{"formula": "YNiSb", "sg": "F-43m, cubic", "case": "-0.8% biaxial strain in the (001) plane", "experimental value": "unstrained YNiSb (F-43m): volume = 20.96 Å³/atom (diffraction)", "xc": "DFT (PBEsol)", "volume [Å³ per atom]": 20.3}
{"formula": "TlWOCl4", "sg": "C2/m, monoclinic", "xc": "r²SCAN+U+rVV10", "sizes of spin moments (with spin-orbit coupling, W) [μB]": 0.41}